r²SCAN+U shifted to the HSE06 gap run on Li2FeF5 (C2/c) finished: static refractive index n(0) = 1.49, ion-clamped dielectric constant = 2.23, real part of the complex refractive index at 589 nm = 1.51, Δn(λ → ∞) = 0.041, optical birefringence at 589 nm = 0.044, Abbe number V_d = 46
r²SCAN run on TiFePtGa (No. 216) finished: plasma energy = 3.18 eV, rms Fermi velocity ⟨v_F²⟩^(1/2) = 4.15 ×10⁵ m/s, ρ_0λ product = 20.6 ×10⁻¹⁶ Ω m²
PET-OMat-S (machine-learned potential) run on BaAgAl (No. 129) finished: atomic volume = 30.0 Å^3/atom
r²SCAN run on CaAu2SnGe (No. 129) finished: density of states at the Fermi level = 0.35 per eV per atom
r²SCAN run on La2ScAl3 (R-3m) finished: ε_2^inter(0.5 eV) = 63, ε_2^inter(0.75 eV) = 71, ε_2^inter(1 eV) = 45, ε_2^inter(1.25 eV) = 37, ε_2^inter(1.5 eV) = 33, ε_2^inter(2 eV) = 21
r²SCAN+rVV10 run on Sn3TeSe2 (No. 14), temperature: 300 finished: max. principal κ_L (300 K, BTE, r2SCAN) = 1.49 W m⁻¹ K⁻¹, direction-averaged phonon thermal conductivity of the isotopically pure crystal at 300 K from the Boltzmann transport equation with r2SCAN = 1.05 W m⁻¹ K⁻¹, proportion of heat-carrying phonon scattering due to four-phonon interactions in an r2SCAN BTE calculation at 300 K = 14.0 %, Λ_50 at 300 K (phonon BTE, r2SCAN) = 17.3 nm, lattice thermal conductivity κ_a at 300 K from r2SCAN BTE calculations = 1.25 W m⁻¹ K⁻¹, b-axis κ_l at T = 300 K obtained by solving the BTE with the r²SCAN functional = 0.63 W m⁻¹ K⁻¹
HSE run on LaZnGe (P63/mmc) finished: formation energy per atom = -0.79 eV/atom
r²SCAN+rVV10 run on iridium(111)/monolayer WSi2N4 finished: rigid work of separation = 0.501 J m-2, vertical distance between the monolayer and the surface = 3.27 Å, work function Φ of the contact = 5.59 eV, vacuum level change (sheet-covered minus bare surface) = -0.926 eV
r²SCAN+U+rVV10 run on Ca3MnI8 (No. 166) finished: magnetization M = 0.00 μB per atom
rVV10 run on potassium monoferrite (KFeO2) (No. 61) finished: μ_spin(Fe) = 3.16 μ_B; vs measured: ordered moment = 3.91 μB (for Fe, neutron powder diffraction)
r²SCAN run on Ta4Nb3 (No. 166) finished: density of states at the Fermi level = 1.24 per eV per atom
RS-DDH run on RbTl2TaSe4 (No. 121) finished: energy at which optical absorption first reaches 10 per micrometre = 3.570 eV, reflectance at 589 nm = 19.56 %, real part of the complex refractive index at 589 nm = 2.586, imaginary refractive index (589 nm) = 0.000, real part of the complex refractive index at 193 nm = 1.902, imaginary refractive index (193 nm) = 1.699
r²SCAN run on SrGaH5 (No. 62) finished: phonon cutoff frequency = 1933 1/cm, highest long-wavelength LO phonon frequency ω_LO = 1933 1/cm, phonon band centre = 744 1/cm, Debye temperature from the first moment of the phonon density of states = 1428 K, widest phononic band gap = 778 1/cm, zero-point energy correction = 138.4 meV per atom
HSE06 with spin–orbit coupling run on CaAgBiF6 (No. 102), conduction-band electrons (remark: The electrons are so heavy that they may hop rather than move in bands, which the calculation assumes) finished: Seebeck coefficient α for a doping density of 1e+18/cm³ at 300 K = -751 uV/K, Seebeck coefficient α for a doping density of 1e+19/cm³ at 300 K = -553 uV/K, Seebeck coefficient α for a doping density of 1e+20/cm³ at 300 K = -355 uV/K, Seebeck coefficient α for a doping density of 1e+21/cm³ at 300 K = -163 uV/K
r²SCAN (on a learned potential's structures, which DFT didn't relax again where its forces were small, with any size correction from that potential's own relaxations) run on ErTaO4 (P2/c) (remark: here with no correction for the supercell's size) finished: copper interstitial migration energy along the most favorable pathway = 0.649 eV
r²SCAN+rVV10 run on C14H16N2S2 (No. 14) finished: principal EFG component V_zz at the N site = -8.82 ×10²¹ V/m², η_Q(N) = 0.10, N quadrupolar coupling constant C_Q (absolute value) = 4.36 MHz, highest zero-field quadrupole resonance frequency of the N nuclei = 3.38 MHz, principal EFG component V_zz at the S site = 15.9 ×10²¹ V/m², η_Q(S) = 0.41